DFT results

Q: What does DFT-r2SCAN give for tetragonal La₂Rh₃ZnGa₄ [P-4m2]?
A: The reflectivity at 450 nm is 55 %, the reflectivity at 550 nm is 59 %, the reflectivity at 633 nm is 57 % and the reflectivity at 650 nm is 57 %.

Q: What does DFT-r2SCAN give for tetragonal Mo₄CrMn₃ [P4/mmm] ((001)-plane biaxial strain: +1%) (remark: doubtful)?
A: The D(E) averaged from about 0.2 eV below to about 0.2 eV above E_F is 0.914 states/eV per atom, the spin polarization near E_F is 41.61 %, the maximum local spin moment is 2.856 μ_B, the strain energy is 1.756 meV per atom and the average in-plane stress (tensile positive) is 2.078 GPa.

Q: What does DFT-r2SCAN give for monoclinic Na₂InTi(PO₄)₃ [Cc]?
A: The volume per atom is 12.8 A^3/atom.

Measurements on FeF2 (P42/mnm) find a formation enthalpy of -703 kJ/mol (298 K).
Q: What does r2SCAN+D4 give for rutile FeF₂ [P4₂/mnm]?
A: The E_form is -2.40 eV/atom.

Q: What does MACE-MPA-0 (machine-learned potential) give for Mo substituting for Ta in TiTaW [P3m1] (1 in 9)?
A: The ΔE_sub is -0.25 eV.

Q: What does DFT-r2SCAN give for cadmium thiogallate (CdGa₂S₄)?
A: The d_NN(Ga–S) is 2.28 Å and the d_NN(Cd–S) is 2.54 Å.

Q: What does DFT-PBEsol give for tetragonal NbWRu₆Si₄ [I4/mmm] (under 4 GPa pressure)?
A: The lowest zone-center optical phonon frequency (negative if imaginary) is 74.90 1/cm.

Task: estimate the r2SCAN+U shifted to the HSE06 gap result for monoclinic Sr₂FePuO₆ [P2₁/c].
Answer: calculated blueshift of the absorption onset from the bandgap 0.21 eV, direct absorption edge (α = 10 μm⁻¹) 3.80 eV, direct absorption coefficient at 589 nm 0.00 per μm and ideal solar cell efficiency η (thickness L = 0.5 μm, direct absorption) 4.3 %

Task: estimate the r2SCAN+rVV10 result for monoclinic BiSb₃Se₆ [P2₁/m].
Answer: dE_g/dP -10.5 meV/GPa, calculated hydrostatic deformation potential of the gap (dE_g/dlnV) 0.29 eV and B 27.8 GPa

Q: What does DFT-r2SCAN give for tetragonal YMnRuGe₂ (0 0 1) [I-4m2] (outermost layer half a plane of Y, subsurface Ge)?
A: The surface relaxation Δz of the outer Y atoms (relative to the slab center, outward positive) is -0.50 Å.

Q: What does PET-MAD-S 1.6 (machine-learned potential) give for tetragonal SrMg₂Sn₂ [I4/mmm]?
A: The lowest zone-center optical phonon frequency (negative if imaginary) is -31.27 1/cm.

Q: What does MACE-MPA-0 (machine-learned potential) give for tetragonal IrNiSn₄ (1 0 1) [P4/mmm] (t_film = 7.2 Å)?
A: The γ_surf is 0.64 J m-2.

Task: estimate the DFT-r2SCAN result for orthorhombic ZrAuZnSn [Pmmm].
Answer: N(E_F) 0.32 per eV per atom

Task: estimate the r2SCAN+rVV10 result for triclinic C₁₃H₁₅NO₄ [P-1].
Answer: electron mass 21° off the [011] direction 7.7 m₀, electron mass 15° off the [11−1] direction 23 m₀ and electron mass 16° off the [101] direction 26 m₀

Task: estimate the DFT-r2SCAN result for monoclinic GaAl₇N₈ [Cm].
Answer: bulk elastic modulus 209 GPa

Task: estimate the DFT-r2SCAN result for Ag4CuF6 [P4/mnc].
Answer: magnetic moment on the copper atom 0.74 μ_B

Q: What does DFT-r2SCAN give for cubic In₄GeSe₄ (1 1 1) [Pa-3]?
A: The γ_surf is 0.49 J m-2.

Q: What does DFT-r2SCAN give for hexagonal RuV₃S₆ [P6₃22]?
A: The worst-axis ρ_0λ is 234 ×10⁻¹⁶ Ω m².

Q: What does r2SCAN shifted to the HSE06 gap give for tetragonal AgCuCdSiSe₄ [I-4]?
A: The refractive index in the long-wavelength limit is 2.69, the high-frequency dielectric constant is 7.21, the real refractive index (589 nm) is 2.91, the zero-frequency electronic birefringence Δn(0) is 0.026, the 589 nm birefringence is 0.112 and the direct absorption edge (α = 1 μm⁻¹) is 1.42 eV.

Q: What does DFT-r2SCAN give for monoclinic Y₂GaSn [P2₁/m]?
A: The interband contribution to ε_2 at 0.5 eV is 25, the interband contribution to ε_2 at 0.75 eV is 23, the interband contribution to ε_2 at 1 eV is 18, the interband contribution to ε_2 at 1.25 eV is 13, the interband contribution to ε_2 at 1.5 eV is 13 and the interband contribution to ε_2 at 2 eV is 13.

Q: What does HSE06 with spin–orbit coupling give for CB electrons in orthorhombic BaAuSeF [Cmme]?
A: The peak relaxation-time-normalized power factor at 300 K with S at least 100 μV K⁻¹ in absolute value is 5.2 ×10¹⁰ W/(m K² s).

Task: estimate the r2SCAN+U result for rhombohedral Li₂Ni₃AsO₈ [R-3] (600 K).
Answer: phononic part of the thermal conductivity for heat flow along the crystallographic a axis 8.8 W/(m·K), lattice thermal conductivity along [010] 8.8 W/(m·K) and phonon thermal conductivity parallel to c 11 W/(m·K)

Task: estimate the r2SCAN+rVV10 result for triclinic CuC₃N₂H₄Cl₃ [P-1].
Answer: m_e* 11.00 m₀

Q: What does DFT-r2SCAN give for hexagonal BaPd₃Au₂ [P6/mmm]?
A: The Ba 5p orbital occupancy per atom is 6.0, the normalized first moment of the occupied Ba 5p projected density of states about E_F is -13.02 eV, the Pd 4d orbital occupancy per atom is 9.5, the normalized first moment of the occupied Pd 4d projected density of states about E_F is -2.00 eV, the Au 5d orbital occupancy per atom is 9.7 and the normalized first moment of the occupied Au 5d projected density of states about E_F is -4.01 eV.

Q: What does DFT-r2SCAN give for tetragonal K₂FeGeTe₄ [I-42m] (uniaxial strain ε = +1% along [001])?
A: The maximum local spin moment is 3.521 μ_B, the strain energy is 0.593 meV per atom and the tension-positive uniaxial stress is 0.567 GPa.

Task: estimate the r2SCAN+rVV10 result for monoclinic MgZnSe₂ [Cm].
Answer: average vibrational frequency of the magnesium atoms 257 1/cm, average vibrational frequency of the zinc atoms 144 1/cm and average vibrational frequency of the selenium atoms 149 1/cm

As measured, MgNb2O6 (Pbcn) has an optical gap of 4.2 eV (single crystal, 15 K, optical absorption edge).
Q: What does DFT-r2SCAN give for tetragonal MgNb₂O₆ [P4₂/mnm] (spin polarization neglected)?
A: The calculated electronic band gap is 2.62 eV.

Q: What does DFT-r2SCAN give for Ni4Pt5 [P1]?
A: The volume per atom is 13.6 A^3/atom.

Task: estimate the DFT-HSE06 result for tetragonal TiGaAl (0 0 1) [I4₁/amd] (t_film = 12.0 Å).
Answer: calculated electronic band gap 0.00 eV

Task: estimate the r2SCAN+U result for tetragonal Sr₂YFe₃O₈ [P4/mmm].
Answer: dE_g/dP -45.3 meV/GPa, calculated hydrostatic deformation potential of the gap (dE_g/dlnV) 6.56 eV, calculated volume deformation potential of the minimum direct band gap 5.19 eV, fractional change in magnetic moment per fractional change in volume 0.13 and B 145 GPa

Q: What does GAM give for cubic CaCu₃Ge₄O₁₂ [Im-3]?
A: The volume per atom is 10.0 A^3/atom.

Task: estimate the MACE-MPA-0+D3(BJ) (machine-learned potential) result for the (100) surface of CdSnO3 [Pnma] (5.6 Å film).
Answer: γ_surf 1.35 J m-2